First-principles data

With r2SCAN+rVV10, we obtain for FrAuPaTe<sub>3</sub> in Cmcm a magnetic moment per atom of 0.00 μB per atom. Calculations on NaAu<sub>3</sub>O<sub>4</sub> in Pm-3n with r2SCANh yield a magnetic moment per atom of 0.00 μB per atom. Calculations on L21 Co<sub>2</sub>MnGa with DFT (r2SCAN) yield a magnetic moment per atom of 1.10 μB per atom. Experimentally, it has a saturation moment per atom of 1.012 μB (L21 full Heusler (Cu2MnAl type), magnetometry). Calculations on Hf<sub>2</sub>TiV<sub>2</sub>Se<sub>10</sub> in P-3m1 with PBEsol+SOC yield a magnetic moment per atom of 0.15 μB per atom. Calculations on V<sub>4</sub>Cr<sub>3</sub> in R-3m with DFT (r2SCAN) yield a magnetic moment per atom of 0.00 μB per atom. Calculations on Ba<sub>6</sub>Sn<sub>2</sub>OS in P2<sub>1</sub>/c with DFT (r2SCAN) yield a magnetic moment per atom of 0.00 μB per atom. With DFT (PBEsol), we obtain for ErCoSi<sub>2</sub> in Cmcm a magnetic moment per atom of 0.66 μB per atom. With BEEF-vdW, we obtain for TiMnFeAl in F-43m (remark: doubtful) a magnetic moment per atom of 0.51 μB per atom. Calculations on K2CrCl4 in P4/mmm with r2SCAN+U+rVV10 yield a magnetic moment per atom of 0.00 μB per atom. Calculations on SmNiRuGe2 in I-4m2 with PBEsol+U (remark: doubtful: the cell isn't fully relaxed) yield a magnetic moment per atom of 1.06 μB per atom. Calculations on C<sub>12</sub>H<sub>12</sub>N<sub>10</sub>NiO<sub>4</sub>S<sub>2</sub> in P-1 with r2SCAN+rVV10 yield a magnetic moment per atom of 0.05 μB per atom. Calculations on Cu<sub>2</sub>GaF<sub>6</sub> in Pnnm with r2SCAN+U yield a magnetic moment per atom of 0.11 μB per atom. Calculations on the (11-20) surface of MnSb2O6 in P-31m (5.2 Å film) with r2SCAN+rVV10 (remark: doubtful: the cell's symmetry or starting geometry may have kept it from a lower structure) yield a magnetic moment per atom of 0.33 μB per atom. Calculations on Zr<sub>3</sub>S in Cmcm with DFT (r2SCAN) yield a magnetic moment per atom of 0.00 μB per atom. With r2SCAN+U, we obtain for mercury chromite in Fd-3m a magnetic moment per atom of 0.86 μB per atom. Calculations on Hf<sub>2</sub>ZrVN<sub>4</sub> in Pmmm (at 9 GPa) with DFT (LDA) yield a magnetic moment per atom of 0.00 μB per atom. Calculations on ZrWSi in Pnma with DFT (r2SCAN) yield a magnetic moment per atom of 0.00 μB per atom. With r2SCAN+U+rVV10, we obtain for LaVF7 in P-1 (remark: the magnetic order is undecided) a magnetic moment per atom of 0.11 μB per atom. With DFT (r2SCAN), we obtain for CrRh<sub>6</sub>Ir<sub>2</sub> in C2/m a magnetic moment per atom of 0.00 μB per atom. With DFT (r2SCAN), we obtain for BaCaAgF7 in P21/c a magnetic moment per atom of 0.00 μB per atom. With r2SCAN+U, we obtain for K2MnPO3F4 in P21/c a magnetic moment per atom of 0.00 μB per atom. Calculations on La<sub>2</sub>YFeSn in P4/mmm with DFT (r2SCAN) yield a magnetic moment per atom of 0.00 μB per atom. With DFT (LDA), we obtain for Mn<sub>2</sub>Co<sub>4</sub>Al<sub>3</sub>In<sub>3</sub> in I4/mmm a magnetic moment per atom of 0.42 μB per atom. Calculations on 3R-LaCuO<sub>2</sub> with r2SCAN+rVV10 yield a magnetic moment per atom of 0.00 μB per atom. With optPBE-vdW, we obtain for L21 MnPd<sub>2</sub>Ge a magnetic moment per atom of 1.04 μB per atom. In experiments on it, the saturation moment per atom is 0.8 μB. With DFT (r2SCAN), we obtain for MgFeAg<sub>2</sub> in P4/nmm (remark: the magnetic order is undecided) a magnetic moment per atom of 0.71 μB per atom. Calculations on Na<sub>2</sub>AcCrH<sub>8</sub> in P-3m1 with DFT (r2SCAN) yield a magnetic moment per atom of 0.00 μB per atom. Calculations on HfVW<sub>2</sub>O<sub>10</sub> in Cm with DFT (r2SCAN) yield a magnetic moment per atom of 0.05 μB per atom. With DFT (r2SCAN), we obtain for ScMn<sub>3</sub>Si<sub>2</sub> in P6/mmm a magnetic moment per atom of 0.00 μB per atom. Calculations on Fe<sub>3</sub>Ni<sub>3</sub>Si<sub>2</sub> in Pmmm with DFT (r2SCAN) yield a magnetic moment per atom of 0.00 μB per atom. With DFT (r2SCAN), we obtain for Cs2Cu3ZrF12 in P21/m a magnetic moment per atom of 0.06 μB per atom. With DFT (r2SCAN), we obtain for ordered In<sub>0.5</sub>Ga<sub>2.5</sub>N<sub>2</sub> in P3m1 a magnetic moment per atom of 0.00 μB per atom.